Simulation summary

Crystal & Space group & Case & experiment & Method & Result \\
\hline
Ba2LaRuO6 & R-3 & - & - & DFT (r2SCAN) & crystal density 6.46 g cm⁻³; formation energy ΔE_cp relative to the most competing phases -31 meV/atom; energy of cohesion 5.79 eV/atom \\
Hf₂Pd & I4/mmm, No. 139 & - & - & DFT (r2SCAN) & average DOS within approximately ±0.2 eV of the Fermi level 0.600 states/eV per atom; average Fermi velocity 4.895 10⁵ m/s; ħω_p (directional average) 4.767 eV; unscreened plasma energy in the basal plane 4.833 eV; ħω_p,c 4.632 eV; (ρλ)_avg over directions 12.11 10⁻¹⁶ Ω m² \\
EuPdIn₄ & Cmcm, No. 63 & - & - & DFT (r2SCAN) & crystal density 8.30 g cm⁻³; formation energy ΔE_cp relative to the most competing phases -10 meV/atom; energy of cohesion 3.23 eV/atom; density of states at the Fermi level 0.42 per eV per atom \\
Na₂Sr₂Ti₄VSi₂O₁₆(PO₄) & P1, No. 1 & - & - & DFT (r2SCAN) & cell volume per atom 12 Å^3/atom \\
antiperovskite MgCNi₃ & - & -3.6% (001) biaxial strain & - & PET-OMat-S (machine-learned potential) & ΔE vs. the undeformed cell 36.43 meV/atom; avg. in-plane stress (+ = tension) -15.80 GPa \\
rock-salt calcium oxide & Fm3̄m, No. 225 & at p = 20 GPa & CaO (Fm-3m) at ambient pressure: smallest direct gap 7.08 eV (assigned to Γ though others put the least direct gap at X, at an unstated temperature) & DFT (PBEsol) & computed minimum direct band gap 3.754 eV \\
Fe2P-type MnFeP & - & - & - & DFT (r2SCAN) & crystal density 6.83 g cm⁻³; formation energy ΔE_cp relative to the most competing phases -74 meV/atom; energy of cohesion 4.30 eV/atom; density of states at the Fermi level 0.26 per eV per atom \\
Sr2YTaO6 & R-3 & - & - & DFT (r2SCAN) & formation enthalpy -3.5 eV/atom \\
ordered InSe₀.₅S₀.₅ & P3̄m1, No. 164 & +1% equibiaxial strain in (0001), other strain components zero & - & HSE06@PBE & computed E_g 1.1 eV \\
InScAl2N4 & R-3m & - & - & PET-MAD-S 1.6 (machine-learned potential) & c44 139.7 GPa; ν_VRH 0.226; longitudinal wave velocity of the polycrystalline aggregate 8.780 km/s; S-wave velocity of the polycrystalline material 5.224 km/s; Debye characteristic temperature from elastic data 797.4 K \\
K₂NaAgF₆ & Fm3̄m, No. 225 & - & - & DFT (r2SCAN) & largest site-resolved magnetic moment 0.97 Bohr magnetons; saturation magnetic polarisation J_s 0.00 T; ferromagnetic stabilization energy relative to the lowest competing magnetic order -7 meV per magnetic atom \\
Cs₃GaWO₆ & P1̄, No. 2 & - & - & DFT (r2SCAN) & total magnetic moment per atom 0.0 μB/atom \\
BiTeBr (bismuth tellurobromide) & P3m1, No. 156 & - & density 6.65 g/cm³ (experimental density) & r2SCAN+rVV10 & crystal density 6.57 g cm⁻³; energy of cohesion 2.73 eV/atom \\
Ag₃Al₂Te₄I & P1, No. 1 & - & - & r2SCANh & total magnetic moment per atom 0.0 μB/atom \\
LiMgPdSn-type MnFeCoSi & - & - & - & hybrid DFT (HSE06) & computed E_g 0.0 eV \\
WMoSe₂I₂ & Imm2, No. 44 & - & - & DFT (r2SCAN) & crystal density 7.71 g cm⁻³; formation energy ΔE_cp relative to the most competing phases 64 meV/atom; energy of cohesion 4.00 eV/atom \\
OsSe2 & P42/mnm & - & OsSe2 (Pa-3): volume 17.52 Å³/atom (diffraction) & optB88-vdW & cell volume per atom 21 Å^3/atom \\
AgZn₂GaSe₄ & I4̄, No. 82 & - & - & DFT (r2SCAN) & total magnetic moment per atom 0.0 μB/atom \\
LuNi₂As₂ & I4/mmm, No. 139 & - & - & DFT (r2SCAN) & crystal density 9.52 g cm⁻³; formation energy ΔE_cp relative to the most competing phases 108 meV/atom; energy of cohesion 4.60 eV/atom; density of states at the Fermi level 0.31 per eV per atom \\
La₃ScN & Pm3̄m, No. 221 & - & - & DFT (r2SCAN) & average DOS within approximately ±0.2 eV of the Fermi level 1.029 states/eV per atom; Hill shear modulus 31.43 GPa; isotropic Young's modulus in the Voigt–Reuss–Hill (VRH) scheme 79.76 GPa; c11 93.68 GPa; c12 39.39 GPa; c44 34.66 GPa \\
zinc-blende ZnO & - & -3% (111) biaxial strain & - & Tersoff (force field) & ΔE vs. the undeformed cell 15.21 meV/atom; avg. in-plane stress (+ = tension) -6.822 GPa \\
NiAsSe & P2₁3, No. 198 & - & - & PBEsol+DMFT at 600 K with a fixed double counting, paramagnetic & energy gap from paramagnetic DMFT 0.0 eV; correlation-induced mass enhancement calculated with DMFT 1.3; Sommerfeld constant per formula unit calculated within DMFT 5.0 mJ/(mol K²); largest equal-time local moment ⟨m_z²⟩^(1/2) from dynamical mean-field theory (DMFT) 1.05 Bohr magnetons; maximum persistent local magnetic moment along one axis in the paramagnetic state (DMFT) 0.1 Bohr magnetons \\
Tl₂MnGeTe₄ & I4̄2m, No. 121 & - & volume 30.70 Å³/atom (175 K, diffraction) & r2SCAN+rVV10 & cell volume per atom 31 Å^3/atom \\
hexagonal vanadium diboride & - & +0.75% uniaxial strain parallel to [112̄0] & - & PET-OMAD-S (machine-learned potential) & softest optical mode frequency at q = 0 (negative if unstable) 458.3 cm^-1 \\
VSbO₄ (vanadium antimonate) & Cmmm, No. 65 & - & VSbO4 (P42/mnm): density 5980 kg/m³ & DFT (r2SCAN) & crystal density 5.95 g cm⁻³; energy of cohesion 5.15 eV/atom \\
MgSc₂Se₄ (magnesium scandium selenide) & Imma, No. 74 & - & - & DFT (r2SCAN) & formation enthalpy -1.8 eV/atom \\
CaIn₂O₄ (calcium indate) & Fd3̄m, No. 227 & - & CaIn2O4 (Pnma): band gap 3.2 eV (powder, approximate, RuO2-loaded photocatalyst) & DD-r2SCANH with spin-orbit coupling & computed E_g 4.8 eV \\
ordered GeTe₀.₅Se₀.₅ & Cm, No. 8 & - & - & DD-RSH-CAM with spin-orbit coupling & computed difference between the lowest direct and fundamental band gaps (E_dir − E_g) in DD-RSH-CAM 0.06 eV \\
AuTe₂I & Pmma, No. 51 & - & - & DFT (r2SCAN) & formation enthalpy -0.1 eV/atom \\
rock-salt ScP & Fm-3m & - & volume 18.74 Å³/atom (diffraction) & DFT (PBEsol) & cell volume per atom 18 Å^3/atom \\
cubic cadmium telluride & - & -2% uniaxial strain parallel to [111] & unstrained CdTe (F-43m): hole mass 0.72 mₑ (of the heavy hole) & DFT (PBE) & hole eff. mass (directional harmonic avg.) 0.167 mₑ \\
MnRuOCl₄ & C2/c, No. 15 & - & - & r2SCAN+U & crystal density 3.58 g cm⁻³ \\